Simulation summary

formula  space group  functional  result  experiment
cesium chromium sulfide CsCr3S3  No. 176  r2SCAN+SOC  MAE density -0.28 MJ/m³; MCA energy -0.095 meV per magnetic atom  -
manganese nickel zinc nitride MnNi2ZnN  No. 123  r2SCAN+SOC  MAE density -3.25 MJ/m³; MCA energy -1.1 meV per magnetic atom  -
Mo2FeNi3  P63/mmc  r2SCAN+SOC  MAE density -1.96 MJ/m³; MCA energy -0.23 meV per magnetic atom; spin contribution to the magnetization 0.91 T  -
BaMnSe2O8  No. 148  r2SCAN+SOC  MAE density -0.087 MJ/m³; MCA energy -0.092 meV per magnetic atom; spin contribution to the magnetization 0.34 T  -
FePd3 intermetallic  No. 194  r2SCAN+SOC  MAE density 0.12 MJ/m³; MCA energy 0.042 meV per magnetic atom; μ₀H_a 0.34 T; magnetic hardness parameter 0.44; upper bound on (BH)_max 143 kJ/m³; spin contribution to the magnetization 0.87 T  FePd3 (Pm-3m): saturation moment per atom = 1.147 μB (experimental moment per unit cell)
CrMnGaN  P-3m1  r2SCAN+SOC  MAE density 0.35 MJ/m³; MCA energy 0.052 meV per magnetic atom  -
Co2Rh intermetallic  No. 8  r2SCAN+SOC  MAE density 0.53 MJ/m³; MCA energy 0.060 meV per magnetic atom; μ₀H_a 0.90 T; magnetic hardness parameter 0.55; upper bound on (BH)_max 441 kJ/m³; spin contribution to the magnetization 1.49 T  -
V3WMn2 intermetallic  No. 123  r2SCAN+SOC  MAE density -1.59 MJ/m³; MCA energy -0.16 meV per magnetic atom  -
Cs2ZnMnF6  Fm-3m  r2SCAN+SOC  MAE density -0.030 MJ/m³; MCA energy -0.030 meV per magnetic atom  -
chromium tin selenide CrSnSe2  No. 166  r2SCAN+SOC  MAE density 0.47 MJ/m³; MCA energy 0.28 meV per magnetic atom  -